Computed values

rhombohedral TlAgB2Cl8 [No. 148] by HSE06 => calculated minimum direct energy gap 5.78 eV, calculated band gap in the presence of spin-orbit coupling 5.26 eV, calculated lowest direct bandgap including spin-orbit interaction 5.46 eV
tetragonal Hf2MnIr2NiAl2 [No. 115] by vdW-DF3-opt1 => calculated bandgap energy 0.00 eV
trigonal RhPt2Sn2 intermetallic [No. 164], in the unit cell of RhPt2Ga2 by HSE06 => minimum optical phonon frequency ω_min at the Γ point (imaginary modes negative) 90.57 cm-1
monoclinic molybdenum pentafluoride [No. 12] by B3LYP (remark: it relaxed far from the starting structure) => unit cell dimension a 11.383 Å, lattice constant b 15.086 Å, cell length c 8.874 Å, lattice parameter β 85.51 deg [experiment: a = 9.472, b = 14.12, c = 5.086 Å (single crystal, 100 K, single-crystal XRD, on the paper's own axes)]